Computed values

We ran HSE06 on As on Ge's site next to Ga on Ge's site in diamond-cubic Ge (Fd-3m) and found that its binding energy (positive if they attract) (As_Ge(+1) + Ga_Ge(-1) → As_Ge–Ga_Ge(0)) is 0.53 eV.

We ran r2SCAN+rVV10 with HSE06 band edges on the CsF(110) (Fm$\bar{3}$m)/K$_2$S$_3$(100) (Cmc2$_1$) heterointerface and found that its valence offset (film less substrate) is -2.66 eV and its conduction offset (film less substrate) is 2.32 eV.

We ran r2SCAN on the (010) surface of monoclinic MgZn$_2$Se$_3$ (Cc, #9) (MgZnSe$_2$-terminated, with Zn$_2$Se$_2$ beneath, from the bulk band edges) and found that its surface electron affinity is 3.8 eV.

When tetragonal CO$_2$ (P4$_2$/mnm, #136) (at p = 1.5 GPa) is calculated with r2SCAN0, the computed band gap is 9.6 eV.

We ran r2SCAN+U on monoclinic RbFeO$_2$ (P2$_1$/c, #14) and found that its volume is 17 Å³ per atom. As measured, RbFeO2 (Pbca) has a volume of 16.86 Å³/atom (298 K, diffraction).

We ran r2SCAN+rVV10 on rhombohedral Rb$_4$LiCe$_3$Se$_8$ (R$\bar{3}$m, #166) and found that its volume is 31 Å³ per atom.

When p-type transport in orthorhombic ZnTa$_2$O$_6$ is calculated with HSE06 + SOC, the highest power factor over relaxation time (300 K) is 16 ×10¹⁰ W/(m K² s), the highest power factor over relaxation time (600 K) is 22 ×10¹⁰ W/(m K² s) and the highest power factor over relaxation time (900 K) is 24 ×10¹⁰ W/(m K² s).

When PuSbSe (P4/nmm) is calculated with r2SCAN+rVV10, the computed band gap is 0.0 eV.